- NpBPO (Pmc2_1, no. 26): r²SCAN volume 16.7 Å³ per atom
- PdSnSe (P2_13, no. 198): r²SCAN volume 21.1 Å³ per atom
- NdAgTe2 (P-42_1m, no. 113): r2SCANh volume 32.1 Å³ per atom
- AgAlSe2 (P-4m2, no. 115): PBEsol volume 24.1 Å³ per atom; vs measured: AgAlSe2 (I-42d): volume 23.83 Å³/atom (diffraction)